First-principles data

| compound | symmetry | system | functional | Pourbaix decomposition energy at pH 7 and 1.23 V [eV atom⁻¹] | fraction of non-O, non-H atoms dissolved or released as gas at pH 7 and 1.23 V [%] | V(O-containing solid products)/V(parent) at pH 7, E = 1.23 V |
|---|---|---|---|---|---|---|
| Cu5Ni2O7 | P-1 | pH: 7 | a Pourbaix diagram (r²SCAN, with tabulated energies of ions and oxides) | 0.08 | 29 | 0.8 |
| lanthanum gadolinium oxide | P3m1 | pH: 7 | a Pourbaix diagram (r²SCAN+rVV10, with tabulated energies of ions and oxides) | 0.37 | 100 | 0.0 |
| LaThN2Br | P3m1 | pH: 7 | a Pourbaix diagram (r²SCAN+rVV10, with tabulated energies of ions and oxides) | 3.01 | 80 | 0.4 |
| LiCaCo(OH)$_6$ | P1, #1 | pH: 7 | a Pourbaix diagram (r²SCAN+rVV10, with tabulated energies of ions and oxides) | 0.13 | 67 | 0.3 |
| AuRbBr$_{3}$ | C2/m | pH: 7 | a Pourbaix diagram (r²SCAN+rVV10, with tabulated energies of ions and oxides) | 0.33 | 80 | 0.0 |
| ordered CaIn$_{1.5}$Al$_{0.5}$ | P3m1 | pH: 7 | a Pourbaix diagram (r²SCAN, with tabulated energies of ions and oxides) | 5.63 | 33 | 1.5 |
| cesium tetraiodoaluminate | I$\bar{4}$ | pH: 7 | a Pourbaix diagram (r²SCAN+rVV10, with tabulated energies of ions and oxides) | 1.46 | 83 | 0.2 |
| magnesium molybdate | Cmcm | pH: 7 | a Pourbaix diagram (r²SCAN, with tabulated energies of ions and oxides) | 0.10 | 100 | 0.0 |